DFT results

crystal & symmetry & system & expt. & method & remark & result \\
\hline
InSbTe3 & P2_1/m & - & - & r2SCAN+rVV10 & - & ratio of absorption cross-section to particle volume for a small sphere suspended in water at wavelengths of 400 to 700 nm 7.2 μm²/μm³; ratio of absorption cross-section to particle volume for a small sphere suspended in water at wavelengths of 700 to 1350 nm 2.7 μm²/μm³ \\
Ag3PtRh3O8 & C2/m & - & - & DFT-r2SCAN & - & formation energy relative to the convex hull 49 meV/atom; E_coh 4.21 eV atom⁻¹; mass density 7.78 g cm⁻³; SOC-corrected formation energy -0.662 eV atom⁻¹ \\
L10-ordered IrMn & - & under uniaxial strain of +2.25% in the [001] direction, other dimensions fixed & - & SCAN & - & net magnetic moment μ 0.00 Bohr magnetons per atom \\
largely disordered Pb3Nb on amorphous Al2O3 with 2 O/nm² between them & - & - & - & r2SCAN with HSE06 band edges & a learned potential made the glass; doubtful & p-type Schottky barrier 3.721 eV \\
MgMnGa2 & P4/mmm & - & - & DFT-r2SCAN & - & λ_dip (reflectance) 440 nm; dip reflectivity R_dip 60 % \\
CuAg5 & Cm & - & - & DFT-r2SCAN & - & V/N 16.4 A^3/atom \\
CuScS2 & I-42d & - & - & DFT-r2SCAN & - & softest optical mode frequency at q = 0 (negative if unstable) 65.35 cm-1; relative permittivity εr (electronic contribution, averaged over directions) 7.554; long-wavelength refractive index n∞ averaged over polarisation directions 2.748 \\
Al5As2PSe3 & Pmm2 & - & - & DFT-r2SCAN & - & C44 35.3 GPa; C55 44.3 GPa; C66 15.9 GPa \\
In7P3As3Sb & Imm2 & - & - & GFN1-xTB (tight binding) & - & V/N 28.2 A^3/atom \\
Cs2TlUCl8 & P2/m & - & - & r2SCAN+U & - & hole eff. mass (a direction) 1.5 m_0; effective hole mass along the ab-plane normal 36 m_0 \\
MgIn2P2 & P6_3/mmc & - & - & DFT-r2SCAN & - & G 35.2 GPa; Young's modulus E 89.0 GPa; Poisson ratio (ν) 0.27; mass density 4.60 g cm⁻³; bulk modulus 63.3 GPa; universal anisotropy index A^U 0.29 \\
Sc2Cu2Ga & P4/mbm & - & - & DFT-r2SCAN & - & plasma energy 4.56 eV; r.m.s. Fermi speed 4.38 ×10⁵ m/s; ρλ 11.0 ×10⁻¹⁶ Ω m²; minimum unscreened plasma frequency 3.77 eV; maximum plasma frequency 5.82 eV; resistivity scaling figure of merit ρλ for the best axis 6.73 ×10⁻¹⁶ Ω m² \\
HfMn4Zn & F-43m & - & - & DFT-r2SCAN & doubtful: a missing or small moment may come from starting with too little spin, or none & G_Hill 79.28 GPa; aggregate Young's modulus Y (VRH) 212.3 GPa; elastic stiffness coefficient c11 314.7 GPa; elastic stiffness coefficient c12 171.5 GPa; elastic stiffness coefficient c44 84.88 GPa \\
MnSe & Cmc2_1 & - & - & GAM & - & net magnetic moment μ 0.00 Bohr magnetons per atom \\
Ba6P2I3Cl & C2/m & - & - & r2SCAN+rVV10 & - & density of states at the Fermi level with spin-orbit coupling 0.41 per eV per atom \\
Ta4Nb3W3 & Amm2 & - & - & DFT-r2SCAN & - & N(E) within ~0.4 eV of EF 0.967 states/eV per atom \\
Bi10Mo3O24 & C2 & chlorine at the oxygen position (ClO), direct coordinates 0.18 0.14 0.84, Wyckoff symbol 4c & - & r2SCAN with HSE06 band edges & further charges may be stable & ZPL (h⁺ capture at q = 0) 2.53 eV; relaxation energy E_rel (hole capture, initial charge 0) 0.79 eV; average vibrational quantum for hole capture by a center of charge 0 71 meV; lower bound on the Huang–Rhys factor S for hole capture in charge state 0 11.0; classical barrier ΔEb for non-radiative hole capture in the 0 charge state 0.96 eV; vertical emission energy for radiative hole capture by the 0 state 1.74 eV \\
Ba2AgAs & R-3m & - & - & r2SCAN + SOC & - & spin splitting ΔEVB 0.00 meV; linear spin-splitting coefficient for holes 0.00 eV Å; conduction-band spin splitting 0.00 meV; SOC-induced spin-splitting parameter α (conduction band) 0.00 eV Å \\
VRu4Si3 & P4/mmm & - & - & DFT-r2SCAN & - & maximum integrated spin magnetization within an atomic sphere 1.11 μ_B \\
Mg2AgAu3 & C2/m & - & - & DFT-r2SCAN & - & ⟨V_Bader⟩(Mg) 5.9 Å³; ⟨V_Bader⟩(Ag) 23.2 Å³; ⟨V_Bader⟩(Au) 23.6 Å³ \\
YPtGe2 & Cmcm & - & - & DFT-r2SCAN & - & calculated band gap including spin-orbit coupling 0.00 eV \\
In2Sn2Se5 & C2/m & - & - & r2SCAN+rVV10 & - & formation energy relative to the convex hull 116 meV/atom; E_coh 3.33 eV atom⁻¹; mass density 5.24 g cm⁻³; SOC-corrected formation energy -0.466 eV atom⁻¹ \\
Ba3Li3CdAu4 & Cm & - & - & WC & - & calculated bandgap 0.00 eV \\
rock-salt TaO & - & - & volume 10.81 Å³/atom (diffraction) & MACE-MPA-0 (machine-learned potential) & - & V/N 11.1 A^3/atom \\